1. CsGa2Ge3SiTe2 (Amm2, no. 38): r2SCAN formation enthalpy -0.33 eV atom⁻¹
2. Li2TiS3 (C2/m, no. 12): r2SCAN+rVV10 net magnetization 0.00 μ_B/atom
3. rock-salt MgS (Fm-3m, no. 225), pressurized to 15 GPa: PW91 calculated band gap 3.07 eV
4. CaCl2 (Fm-3m, no. 225): PBEsol (remark: without LO-TO splitting) highest Γ-point phonon frequency 195 cm-1
5. NbWS4 (Pmma): GFN1-xTB (tight binding) density of states within about 0.4 eV of the Fermi energy 0.551 states/eV per atom
6. K2Li2Be3F10 (P21212, no. 18): r2SCAN+rVV10 cell volume per atom 15.8 Å³/atom
7. rock-salt ZrN (Fm-3m, no. 225), -1.5% (001) biaxial strain: PBE cell volume per atom 11.8 Å³/atom; vs measured: unstrained ZrN (Fm-3m): volume = 11.99 Å³/atom (diffraction)
8. ordered Sn0.25Si0.25Ge0.5 (P3m1, no. 156): LAK density of states within about 0.4 eV of the Fermi energy 0.049 states/eV per atom
9. BaCdO2 (Cmcm, no. 63): r2SCAN m_h* along the heaviest direction 10.89 m_0, splitting between the top two valence bands at the VBM 0.28 eV, closest approach in energy of the next band to the lowest conduction band in the vicinity of the CBM 2.20 eV, minimum splitting between the top two valence bands near the VBM 0.18 eV, energy separation between the CBM and the opposite-spin conduction band edge 0.00 eV, magnitude of the exchange splitting of the valence band edge 0.00 eV
10. Pd2Si (P-62m): r2SCAN formation enthalpy -0.68 eV atom⁻¹; vs measured: formation enthalpy = -240 kJ/mol (298 K)
11. MnCo4Ga2Al (P4/mmm): r2SCAN max. atomic moment 3.23 Bohr magnetons, energy of the lowest non-ferromagnetic order relative to the ferromagnetic state -30 meV per magnetic atom
12. RhTe2 (Pnnm, no. 58): r2SCAN+rVV10 energy relative to competing phases 50 meV atom⁻¹, electronic density of states at the Fermi level N(E_F) 0.75 per eV per atom
13. LiTl2CoCl6 (Fm-3m, no. 225): r2SCAN+rVV10 cell volume per atom 22.1 Å³/atom
14. ScRh4In3 (Im-3m, no. 229): phonons alone in r2SCAN, at 300 K electronic mean free path ℓ at T = 300 K calculated with r²SCAN 16.2 nm
15. Li4MgAl (Immm, no. 71): linear response in r2SCAN total EPC strength 0.39
16. LiAgSe (P4/nmm, no. 129): r2SCAN, with polar phonons by Feynman's polaron electron large-polaron effective mass 0.231 m_0, m_pol* (large hole polaron) 0.869 m_0
17. CuInTe2 (I-42d), (111) surface: r2SCAN (remark: may be polar) E_surf 0.43 J/m²
18. Zr2CB (P-3m1, no. 164): PBEsol (remark: without LO-TO splitting) highest Γ-point phonon frequency 540 cm-1
19. Ba2ReTcO6 (P4/mmm, no. 123): r2SCAN formation enthalpy -2.36 eV atom⁻¹
20. BaRu2P2 (I4/mmm, no. 139): r2SCAN electrical resistivity of a square nanowire 8 nm wide at 300 K (r2SCAN) 40.3 μΩ cm
21. wurtzite ZnS: PET-OMat-S (machine-learned potential) lowest optical phonon frequency at Γ (imaginary shown as negative) 75.12 cm-1
22. SrZn2Sb2 (P-3m1, no. 164): r2SCAN formation enthalpy -0.61 eV atom⁻¹
23. In5Sn (R32, no. 155): PET-MAD-S 1.6 (machine-learned potential) cell volume per atom 26.3 Å³/atom
24. SrCd4O5 (I4/m): HSE06 cell volume per atom 13.8 Å³/atom